Cl₂Cs₂I₂Sn [Fmm2] | HSE | computed minimum direct energy gap 2.12 eV; vs lab value: Cl2Cs2I2Sn (I4/mmm): optical gap 2.62 eV (powder, diffuse reflectance)
AgBS2 [P-4m2] | HSEsol | computed minimum direct energy gap 2.22 eV | density 4.83 g/cm³ | energy relative to competing phases 93 meV per atom
ClSTa [R3m] | r²SCAN | computed minimum direct energy gap 1.40 eV
Li₂O₂Zn [P4₂/nmc] | HSE | computed minimum direct energy gap 4.33 eV
Hf2TeO6 [Aea2] | HSE | computed minimum direct energy gap 4.62 eV
CaMn₂Sb₂ [P3̄m1] | HSE | computed minimum direct energy gap 1.95 eV
PbZr2SnO6 [R3m] | r²SCANh | computed minimum direct energy gap 3.62 eV | density 6.85 g/cm³ | energy relative to competing phases 138 meV per atom
Br₆Ra₂Ru [Fm3̄m] | HSE | computed minimum direct energy gap 2.82 eV
AsBa₂I [R3̄m] | HSE | computed minimum direct energy gap 1.81 eV
KPaO3 [Pm-3m] | r²SCAN | computed minimum direct energy gap 3.68 eV
NaSbSr [P6̄2m] | GGA-PBE | computed minimum direct energy gap 0.95 eV
F₆LiRb₂Tl [Fm3̄m] | r²SCAN | computed minimum direct energy gap 4.23 eV
Cs2NaAuO2 [Ibam] | HSE | computed minimum direct energy gap 1.61 eV
I₂Pb₂S [P4̄m2] | HSE | computed minimum direct energy gap 2.62 eV
Br₆Cs₂LiSc [P6̄m2] | HSE | computed minimum direct energy gap 3.21 eV
O₈SnTiZr₂ [P2] | HSE | computed minimum direct energy gap 4.74 eV | density 5.64 g/cm³ | energy relative to competing phases 56 meV per atom
BrCu₂IN₂ [Pmn2₁] | HSE | computed minimum direct energy gap 2.80 eV
Ba₂MoO₅ [Pna2₁] | HSE | computed minimum direct energy gap 4.20 eV
BaAgSb [P-6m2] | HSE | computed minimum direct energy gap 1.34 eV
CsI₅Tl₄ [P4/mmm] | HSE | computed minimum direct energy gap 2.80 eV
BNa₃O₃ [Imm2] | GGA-PBEsol | computed minimum direct energy gap 3.51 eV
BaSiS3 [P212121] | HSE | computed minimum direct energy gap 4.35 eV
CsF₆InZn [Imma] | HSE | computed minimum direct energy gap 5.45 eV
K4Au3F13 [P4/m] | r²SCAN | computed minimum direct energy gap 1.78 eV
CaFeOSe [Cmc21] | r²SCAN | computed minimum direct energy gap 1.33 eV; vs lab value: band gap 2.11 eV (polar orthorhombic layered polymorph (Cmc21), powder, diffuse reflectance UV-visible spectroscopy)
ordered AgTe₀.₅S₁.₅ [P1̄] | HSE | computed minimum direct energy gap 1.28 eV
In₂Mo₆Se₇ [R3] | r²SCAN | computed minimum direct energy gap 0.83 eV
AsLiO₃ [C2/c] | HSE | computed minimum direct energy gap 5.47 eV
H₃NP₂S₂ [P1] | HSE | computed minimum direct energy gap 3.56 eV
perovskite NaSbO3 [Pnma] | GGA-PBE | computed minimum direct energy gap 1.29 eV; vs lab value: NaSbO3 (ilmenite, R-3): band gap 3.6 eV
As₂O₅Ti [Cc] | r²SCAN+rVV10 | computed minimum direct energy gap 3.62 eV
AsCaCs [P4/nmm] | GGA-PBE | computed minimum direct energy gap 1.63 eV